First-principles data

According to HSE06, Ho1 N3 O9 (P21/c) (remark: 4f levels left out) has a calculated electronic band gap of a single layer of 5.37 eV.
According to r²SCAN+rVV10, Cr2 O8 Ti1 (C2/c) has a mh* along b of 11 m0, a hole eff. mass (6° from c) of 12 m0 and a hole effective mass at 6° from the normal to the bc plane of 22 m0.
At the HSE06 level, Ba1 Bi1 Cd1 F1 (P4/nmm) shows a calculated E_gap of 0.80 eV.
At the optB88-vdW level, C1 Cs1 N1 S1 (Pnma) shows a bulk modulus K of 16 GPa. In the lab, it shows a bulk modulus of 13.2 GPa (adiabatic).
According to r²SCAN, Au3 Cu3 Ta2 Te8 (R3m) (temperature: 300) has a phonon thermal conductivity along the c axis at 300 K from r2SCAN Boltzmann transport calculations of 1.83 W m⁻¹ K⁻¹.
According to r²SCAN+rVV10, C12H20N4O12P4 (P-1) has an E_hull of 126 meV/atom, a cohesion energy of 4.80 eV atom⁻¹ and a density of 1.81 g cm⁻³.
At the rVV10 level, I6 Mg2 Mn1 (C2/m) (on the lattice of Mg2CaI6) shows a frequency of the lowest Γ-point optical mode (negative values denote imaginary frequencies) of 40.26 cm^-1.
According to r²SCAN, LaCo4B4 (P42/n) has an elastic stiffness constant C11 of 340 GPa, an elastic stiffness constant C12 of 149 GPa, an elastic stiffness constant C13 of 128 GPa, an elastic stiffness constant C33 of 482 GPa, an elastic stiffness constant C44 of 112 GPa and an elastic stiffness constant C66 of 130 GPa.
According to r²SCAN, Pt4 Tm3 (R-3) has an ωp of 3.09 eV, a √⟨v_F²⟩ of 4.66 ×10⁵ m/s, a figure of merit ρ0λ of 26.0 ×10⁻¹⁶ Ω m², an ωp,min of 3.01 eV, a ħω_p (max) of 3.24 eV and a product of resistivity and electron mean free path along the most favourable axis of 23.3 ×10⁻¹⁶ Ω m².
At the HSE06 level, Mo3S7Cl4 (P21/c) shows a calculated minimum vertical gap between the valence and conduction bands of 2.73 eV and a calculated band gap in the presence of spin-orbit coupling of 2.72 eV.
At the r²SCAN level, O6 Pd1 Sc3 (R-3) shows an average Bader volume per Pd atom of 13.0 Å3, an average Bader volume per Sc atom of 8.7 Å3 and an average Bader volume per O atom of 13.4 Å3.
According to r²SCAN+rVV10, W2B(101) (I4/mcm) on top of TaSb2(20-1) (C2/m) has an interfacial work of separation of 2.91 J m-2, a minimum interfacial distance of 2.41 Å and a work function of W2B minus that of TaSb2 of -0.43 eV.
At the r²SCAN+U level, Mg2 Mn3 O8 (C2/m) shows a F_vib(50 K) of 79 meV/atom, a F_vib(100 K) of 79 meV/atom, a F_vib(200 K) of 74 meV/atom, a F_vib(298 K) of 63 meV/atom, a F_vib(600 K) of -5 meV/atom and a F_vib(1000 K) of -148 meV/atom.
According to r²SCAN+rVV10, Fr3 S3 Y1 (C2/m) has an E_hull of 59 meV/atom, a density of 4.91 g cm⁻³ and a SOC-corrected formation energy of -1.670 eV atom⁻¹.
According to HSE06+BSE, ScInSi2O7 (Imma) (-2% biaxial strain in the (001) plane) has a lowest direct exciton binding energy of 0.581 eV and a real part of the complex refractive index at 589 nm with excitonic effects of 2.033.
According to r²SCAN, pyromorphite (Pb5(PO4)3Cl) has an in-plane electron effective mass m*ab of 0.71 m0 and an effective electron mass in the c direction of 0.64 m0.